First-principles data

Cu3GaAl2Se6 (C2), Mg on Ga's site / HSE06 hybrid DFT / (−/0) level relative to the valence band maximum 0.08 eV / (−/0) level's depth below the conduction band minimum 1.83 eV
Sr8Ag2Zn (Cm) / r2SCAN meta-GGA / density of electronic states at ε$_{F}$ 0.70 per eV per atom
MoPt$_{6}$Ag (P4/mmm, No. 123) / r2SCAN meta-GGA / E$_{form}$ -0.19 eV atom⁻¹
BaPd4SnAs2 (P4/mmm) / r2SCAN meta-GGA / mean Ba Bader volume 24.2 Å3 / mean Pd Bader volume 19.9 Å3 / mean Sn Bader volume 17.5 Å3 / mean As Bader volume 21.3 Å3
cesium dodecachloro-closo-dodecaborate (R$\bar{3}$, No. 148) / r2SCAN meta-GGA / m$_{e}$* (∥ ab) 0.97 mₑ / m$_{e}$*[001] 2.1 mₑ
Pd$_{8}$Pt$_{2}$Sb (C2/m, No. 12) / r2SCAN meta-GGA / PDOS(E$_{F}$) of palladium 4d orbitals per eV per atom of Pd 0.89 / PDOS(E$_{F}$) of platinum 5d orbitals per eV per atom of Pt 1.46 / PDOS(E$_{F}$) of antimony 5s orbitals per eV per atom of Sb 0.11 / PDOS(E$_{F}$) of antimony 5p orbitals per eV per atom of Sb 0.26
BaZn2Al2 (I4/mmm) / r2SCAN meta-GGA / one-dimensional rms displacement of Ba atoms at 0 K 0.038 Å / one-dimensional rms displacement of Zn atoms at 0 K 0.050 Å / one-dimensional rms displacement of Al atoms at 0 K 0.060 Å
Sc3TiMnP5 (Pm) / r2SCAN+rVV10 (remark: the magnetic order is undecided) / largest local moment 3.70 μ_B / J$_{s}$ 0.25 T / abs((N_↑ − N_↓)/(N_↑ + N_↓)) at E$_{F}$ 12 % / FM stabilisation energy against the most favourable competing order 0.0 meV per magnetic atom
beta-triboron silicide, $\mathrm{N_{Si}}$, site 8i at 0.23 0.25 0.56 / r2SCAN with HSE06 band edges (remark: further charges may be stable) / zero-phonon energy for hole capture at a centre of charge -1 1.25 eV / Franck-Condon shift d$_{FC}$ for capture of a hole by a center of charge -1 0.18 eV / average phonon energy for hole capture in charge state -1 65 meV / HR factor S, lower limit (h⁺ capture, charge state -1) 2.8 / classical activation energy for non-radiative capture of a hole by the defect with charge -1 1.58 eV / emission peak energy for radiative hole capture in charge state -1 1.07 eV
Ba$_{3}$Sb$_{2}$O$_{6}$ (P$\bar{1}$, No. 2) / r2SCAN meta-GGA / specific heat capacity at constant volume c$_{V}$ (T = 298 K) 0.313 J/g·K
C3H6N10O3 (P1), at 8 GPa / HSE06+D3(BJ) (remark: doubtful) / effective mass of electrons 4.12 mₑ
ZrMoNiSi$_{3}$ (Amm2, No. 38) / MACE-MPA-0 (machine-learned potential) / lowest ω$_{opt}$(Γ) (< 0 if imaginary) 116.8 cm-1
TaNb3O6 (R-3) / r2SCAN meta-GGA / net magnetic moment μ 0.00 μB per atom
CdNi$_{2}$Cl$_{6}$ (P$\bar{3}$1m, No. 162) / HSE06 hybrid DFT / computed single-layer band gap 4.46 eV
ZnIn2Bi (R3m) / r2SCAN+rVV10 / absolute value of eQV_zz/h at the bismuth nucleus 148 MHz / Bi NQR frequency ν$_{NQR}$ (highest line) 24.6 MHz
Sc$_{3}$GaTe$_{6}$ (Cmc2$_{1}$, No. 36), $\mathrm{Te_{Ga}}$ / HSE06 hybrid DFT / (−/0) level relative to the valence band maximum 0.25 eV / (−/0) level's depth below the conduction band minimum 0.80 eV
CuCrZrSe4 (P4122), (001) surface / r2SCAN meta-GGA / surface energy per unit area 0.52 J/m²
EuMgIn$_{11}$Al$_{3}$F$_{24}$ (Cmmm, No. 65) / HSEsol / E$_{form}$ -2.55 eV atom⁻¹
Zr$_{2}$Mn$_{3}$Ni (R$\bar{3}$m, No. 166) / r2SCAN meta-GGA / mean Zr Bader volume 15.9 Å3 / mean Mn Bader volume 15.7 Å3 / mean Ni Bader volume 16.9 Å3
Nb2UCsO8 (P-3m1) / r2SCAN+U / J$_{s}$ 0.044 T
CaCeF$_{6}$ (Fm$\bar{3}$m, No. 225) / HSE06 hybrid DFT / computed energy band gap 5.54 eV
C$_{14}$H$_{14}$N$_{4}$O$_{6}$ (P$\bar{1}$, No. 2), -2.4% uniaxial strain along [010] / r2SCAN+D3(BJ) / V/N 8.6 Å^3/atom [measured: unstrained C14H14N4O6 (P-1): volume = 8.87 Å³/atom (100 K, diffraction)]
Ag$_{3}$Sn, thin film exposing the (0001) face, about 7 Å thick, with In for the outermost Sn / LDA (VWN) (remark: doubtful) / near-Fermi-level density of states (DOS, window half-width ≈ 0.2 eV) 0.514 states/eV per atom
Pb$_{2}$SnZnSe$_{4}$ (Pm, No. 6) / HSE06 hybrid DFT / density 5.938 g/cm³ / ⟨d$_{NN}$⟩ 2.628 Å / a 7.193 Å / b lattice parameter 4.015 Å / c-axis lattice parameter 9.249 Å / β (conventional cell) 106.8 deg